First-principles data

DFT-r2SCAN run on CaF2 (Fm-3m) finished: direction-averaged CLTE at 300 K = 16.15 ×10⁻⁶ K⁻¹, thermodynamic Grüneisen parameter γth at 300 K = 1.653, molar heat capacity at constant pressure and 300 K = 66.54 J/(mol K), S(298.15 K) = 66.09 J/(mol K); vs observed: linear thermal expansion coefficient 19 10⁻⁶/K (fluorite, 273 to 373 K), Grüneisen parameter 1.83 (298 K), heat capacity 67.03 J/(mol K) (fluorite, 298 K), standard entropy 68.87 J/(mol K) (fluorite, 298.15 K)
PET-OMAD-S (machine-learned potential) run on rock-salt CaTe (#225) finished: direction-averaged CLTE at 300 K = 13.71 ×10⁻⁶ K⁻¹, thermodynamic Grüneisen parameter γth at 300 K = 1.308, molar heat capacity at constant pressure and 300 K = 49.00 J/(mol K), S(298.15 K) = 80.66 J/(mol K); vs observed: standard entropy 80.8 J/(mol K) (298 K)